Task: estimate the DFT-HSE06 result for La$_{2}$MnSnSe$_{5}$ (space group Cmc2$_{1}$, #36).
Answer: calculated band gap 0.96 eV

Q: What does HISS give for ilmenite-type LiNbO$_{3}$?
A: The calculated band gap is 6.45 eV.
Experimentally, LiNbO3 (ferroelectric, congruent, R3c) has an optical gap of 3.94 eV (UV-VIS absorption).

Q: What does DFT-HSE06 give for ZnMoN$_{2}$ (space group P6$_{3}$/mmc, #194)?
A: The calculated band gap is 0.99 eV.

Task: estimate the DFT-HSE06 result for Mg$_{3}$VBr$_{8}$ (space group R$\bar{3}$m, #166).
Answer: calculated band gap 4.26 eV

Task: estimate the DFT-HSE06 result for K$_{2}$PtF$_{6}$ (space group P$\bar{3}$m1, #164).
Answer: calculated band gap 4.86 eV

Q: What does G₀W₀@r2SCAN give for CsB$_{3}$O$_{5}$ (space group P2$_{1}$2$_{1}$2$_{1}$, #19) (based on the r2SCAN crystal structure)?
A: The calculated band gap is 8.85 eV.
When it is measured, the optical gap is 7.42 eV (absorption edge).

Task: estimate the DFT-PBEsol result for Zr$_{5}$Sb$_{3}$S (space group P6$_{3}$/mcm, #193).
Answer: calculated band gap 0.00 eV

Q: What does DFT-r2SCAN give for Cu$_{3}$Ag$_{4}$ (space group I4mm, #107)?
A: The calculated band gap is 0.00 eV.

Q: What does DFT-HSE06 give for KNpVBr$_{6}$ (space group P$\bar{3}$1c, #163)?
A: The calculated band gap is 3.75 eV.

Q: What does DFT-HSE06 give for Pb7Bi2 (space group P-31m) (-2.4% biaxial strain in the (0001) plane, other dimensions held)?
A: The calculated band gap is 0.00 eV.

Task: estimate the DFT-r2SCAN result for Ti$_{3}$Rh$_{6}$MnFe$_{2}$ (space group C2/m, #12) (remark: not the ground state).
Answer: calculated band gap 0.00 eV

Q: What does r2SCAN0+SOC give for In$_{2}$GaAuO$_{6}$ (space group P$\bar{1}$, #2) (keeping the ScIn$_{2}$AuO$_{6}$ lattice)?
A: The calculated band gap is 3.83 eV.

Q: What does G₀W₀@r2SCAN give for beta-Mg$_{2}$Si (based on the r2SCAN crystal structure)?
A: The calculated band gap is 0.78 eV.
When it is measured, the band gap is 0.77 eV (extrapolated to 0 K).

Task: estimate the DFT-HSE06 result for BaNpS3 (space group Pnma).
Answer: calculated band gap 2.11 eV

Q: What does SCAN give for Bi2CdS4 (space group C2/m)?
A: The calculated band gap is 1.59 eV.

Q: What does DFT-HSE06 give for CsTiSnCl6 (space group C2)?
A: The calculated band gap is 2.75 eV.

Q: What does TASK give for SiTe$_{2}$ (space group I$\bar{4}$2d, #122) (uniaxial strain ∥ [001]: +0.8%)?
A: The calculated band gap is 2.01 eV.

Task: estimate the HISS result for the (0 1 0) SrAuSbSe$_{3}$ surface (space group P2$_{1}$/m, #11) (4.0 Å thick layer) (remark: doubtful).
Answer: calculated band gap 0.20 eV

Q: What does GW (G₀W₀@r2SCAN) give for BaSc$_{2}$(P$_{2}$O$_{7}$)$_{2}$ (space group P$\bar{1}$, #2)?
A: The calculated band gap is 8.74 eV.

Task: estimate the GW (G₀W₀@r2SCAN) result for Y$_{3}$O$_{4}$Cl (space group Cmcm, #63).
Answer: calculated band gap 6.36 eV

Q: What does DFT-r2SCAN give for Hf$_{4}$NiPd (space group P4/mcc, #124)?
A: The calculated band gap is 0.00 eV.

Q: What does DFT-PBEsol give for TiPtGe2 (space group Pmc21) (+3% uniaxial strain along [010], other dimensions held)?
A: The calculated band gap is 0.00 eV.

Task: estimate the DFT-HSE06 result for ThB$_{2}$O$_{5}$ (space group Pnc2, #30).
Answer: calculated band gap 6.08 eV

Q: What does DFT-r2SCAN give for Li$_{2}$MgNpSe$_{4}$ (space group P2/m, #10)?
A: The calculated band gap is 1.07 eV.